Computed values

At the r²SCAN0 level, orthorhombic ZnAs (r²SCAN-relaxed geometry) shows a computed bandgap energy of 1.72 eV. In experiments on it, the band gap is 0.9 eV (diffuse reflectance).